{"formula": "Hf₄PtPd", "sg": "P4/mmm", "xc": "LDA", "DOS near EF (about ±0.2 eV) [states/eV per atom]": 0.586}
{"formula": "HfTa₂Cr₈Al", "sg": "P3m1", "case": "neutral Cr vacancy defect (site 1 of 4), 36-atom cell", "xc": "HSE06", "DOS near EF (about ±0.4 eV) [states/eV per atom]": 0.532}
{"formula": "Na3LaHo2Se6", "sg": "C2/m", "xc": "r2SCAN+rVV10", "remark": "4f levels left out", "distance to the convex hull [meV per atom]": 8, "mass per unit volume [g/cc]": 5.41}
{"formula": "La₂PuTaN₅", "sg": "Cmc2₁", "xc": "r2SCAN", "distance to the convex hull [meV per atom]": 22, "E_coh [eV/atom]": 6.31, "mass per unit volume [g/cc]": 9.25, "formation energy E_f calculated with spin–orbit coupling (SOC) [eV/atom]": -1.553}
{"formula": "PrZn₂PN₄", "sg": "I4̄2m", "xc": "r2SCAN", "remark": "4f levels left out", "calculated energy gap [eV]": 2.55}
{"formula": "TiSi2-type RuAl₂", "case": "Ru vacancy defect, in the growth that favours it most", "xc": "r2SCAN with HSE06 band edges", "ΔEf(q = +2) with the Fermi energy at the VBM [eV]": 1.88}
{"formula": "HfV₂P", "sg": "Cmcm", "xc": "PBEsol+DMFT", "calculated energy gap [eV]": 0.00}
{"formula": "Eu₃P₃N₇", "sg": "P2/c", "xc": "r2SCAN", "5d-projected electron count per Eu site in the occupied bands": 1.0, "DOS-weighted average of E − E_VBM over occupied Eu 5d states [eV]": -5.02, "4f-projected electron count per Eu site in the occupied bands": 6.9, "DOS-weighted average of E − E_VBM over occupied Eu 4f states [eV]": -0.28, "3p-projected electron count per P site in the occupied bands": 1.2, "DOS-weighted average of E − E_VBM over occupied P 3p states [eV]": -8.82}
{"formula": "NaYS₂ (sodium yttrium sulfide)", "sg": "R3̄m", "xc": "r2SCAN", "incompressibility [GPa]": 49}
{"formula": "Ca₂ZnTe₂S", "sg": "Immm", "xc": "WC", "frequency of the lowest Γ-point optical mode (negative values denote imaginary frequencies) [1/cm]": -120.8}
{"formula": "CdCl2-type NiCl2", "sg": "R-3m", "xc": "PBE", "a-axis length [angstrom]": 3.494, "c lattice constant [angstrom]": 20.014, "measured": "a = 3.48 Å"}
{"formula": "TiCu₆Be₆", "sg": "Immm", "xc": "r2SCAN", "partial DOS of Ti 3d states at EF per eV and Ti atom": 2.15, "partial DOS of Cu 3d states at EF per eV and Cu atom": 0.19}
{"formula": "MgTi₃O₆(112̄0) slab", "sg": "R3̄", "case": "5.2 Å film", "xc": "HSE06", "avg. NN distance rNN [angstrom]": 1.876, "extent of the slab's atomic coordinates along the surface normal [angstrom]": 4.239, "minimum atomic pair distance r_min [angstrom]": 1.710}
{"formula": "YFeAl", "sg": "Imma", "case": "double counting: fixed, bands: r2scan, kelvin: 600", "xc": "r2SCAN+DMFT at 600 K with a fixed double counting", "percentage of magnetic-ion-derived states at the poorer edge of the DMFT gap Eg, reported as 0 if Eg is zero or set by a wide band [%]": 0.00}
{"formula": "ordered In₀.₂₅Al₀.₇₅N", "sg": "Amm2", "xc": "HSE12", "calculated energy gap [eV]": 3.56}
{"formula": "Y₂O₂Te (yttrium oxytelluride)", "sg": "I4/mmm", "xc": "r2SCAN+rVV10", "mass per unit volume [g/cc]": 5.91, "energy above the lowest-energy combination of other phases [meV per atom]": -128, "E_coh [eV/atom]": 6.68}
{"formula": "Mn4FeGe3", "sg": "P-31m", "xc": "r2SCAN", "shear modulus [GPa]": 59.9, "Young's modulus [GPa]": 152, "lateral contraction ratio ν": 0.27, "mass per unit volume [g/cc]": 7.39, "bulk modulus [GPa]": 108, "universal anisotropy factor AU": 0.62}
{"formula": "Sr₄PdCu₃", "sg": "P6̄m2", "xc": "r2SCAN", "electrical resistivity at 300 K [μΩ-cm]": 13.7}
{"formula": "La₄Zr₃O₁₂", "sg": "P1̄", "case": "negative charge carriers (e⁻)", "xc": "HSE06+SOC", "maximum PF/τ at 300 K [×10¹⁰ W/(m K² s)]": 8.7, "maximum PF/τ at 600 K [×10¹⁰ W/(m K² s)]": 16, "maximum PF/τ at 900 K [×10¹⁰ W/(m K² s)]": 19}
{"formula": "NiZr2N2", "sg": "I4/mmm", "xc": "r2SCAN", "magnetic moment per atom [μB/atom]": 0.00}
{"formula": "SrNi2Si2N", "sg": "I4/mmm", "case": "+3% uniaxial strain along [100], other dimensions held", "xc": "MACE-MPA-0 (machine-learned potential)", "strain-induced change in total energy [meV per atom]": 5.843, "tension-positive uniaxial stress [GPa]": 4.195}
{"formula": "Ca2MnO4", "sg": "I4/mmm", "xc": "r2SCAN+U", "3d-projected electron count per Mn site in the occupied bands": 4.8, "DOS-weighted average of E − E_VBM over occupied Mn 3d states [eV]": -4.08, "2p-projected electron count per O site in the occupied bands": 5.2, "DOS-weighted average of E − E_VBM over occupied O 2p states [eV]": -2.17}
{"formula": "KVO₃ (potassium vanadium trioxide)", "sg": "Pbcm", "xc": "r2SCAN", "self-trapping energy of the electron polaron [eV]": 0.69, "electron polaron level below the CBM [eV]": 1.67}
{"formula": "La₆P₅Te", "sg": "C2/m", "xc": "r2SCAN+rVV10", "calculated band gap with SOC [eV]": 0.00}
{"formula": "FePt₃Ni₁₂", "sg": "P4/mmm", "xc": "PBEsol", "DOS near EF (about ±0.4 eV) [states/eV per atom]": 1.354, "DOS spin polarization near EF [%]": -48.80, "highest spin moment of any atom [μB]": 2.825}
{"formula": "K₃La₂YS₆", "sg": "C2/m", "xc": "r2SCAN+rVV10", "lanthanum electric field gradient (Vzz) [×10²¹ V/m²]": 6.29, "EFG asymmetry parameter η at the La site": 0.02, "size of the La NMR quadrupolar coupling CQ [MHz]": 31.3, "La NQR frequency ν_NQR (highest line) [MHz]": 6.71, "yttrium electric field gradient (Vzz) [×10²¹ V/m²]": 1.59, "EFG asymmetry parameter η at the Y site": 0.05}
{"formula": "Sc₂CuRh₃Si₄", "sg": "C222", "xc": "HSE06", "DOS near EF (about ±0.4 eV) [states/eV per atom]": 0.319, "ω_max(Γ) of the simulation cell [1/cm]": 515.4, "alloy formation enthalpy from the I4/mmm parent compounds ScRh₂Si₂ and ScCu₂Si₂ [meV per atom]": 25.59}
{"formula": "CdRh₂O₄", "sg": "Fd3̄m", "xc": "r2SCAN", "energy separation between the two highest valence bands [eV]": 0.00}
{"formula": "Rh₅Sb", "sg": "Cmmm", "xc": "r2SCAN", "density of states at the Fermi level [per eV per atom]": 1.07}
{"formula": "Cs₃MnCl₅(100) slab", "sg": "I4/mcm", "xc": "r2SCAN+U", "VBM depth below vacuum [eV]": 5.85}
{"formula": "BaZr(BO3)2", "sg": "R-3c", "case": "holes", "xc": "r2SCAN+SOC", "maximum PF/τ at 300 K [×10¹⁰ W/(m K² s)]": 8.1, "maximum PF/τ at 600 K [×10¹⁰ W/(m K² s)]": 19, "maximum PF/τ at 900 K [×10¹⁰ W/(m K² s)]": 26}
{"formula": "ScWMn₄", "sg": "F4̄3m", "xc": "r2SCAN", "3d-projected electron count per Sc site in the occupied bands": 1.9, "scandium 3d band centre (filled states only, Fermi level at zero) [eV]": -1.94, "5d-projected electron count per W site in the occupied bands": 5.3, "tungsten 5d band centre (filled states only, Fermi level at zero) [eV]": -1.72, "3d-projected electron count per Mn site in the occupied bands": 5.7, "manganese 3d band centre (filled states only, Fermi level at zero) [eV]": -2.83}